Formula, Symmetry, Theory, Result, experimental value
FeSnF6, P-1, r2SCAN+U, cell volume per atom 13.7 A^3/atom, FeSnF6 (R-3): volume 14.09 Å³/atom (diffraction)
P-3m1 BaMg2Bi2(0001) on P-3m1 Ba5Nb4O15(0001), -, r2SCAN+rVV10, work of separation per unit area 0.79 J m-2; minimum interfacial distance 1.98 Å, -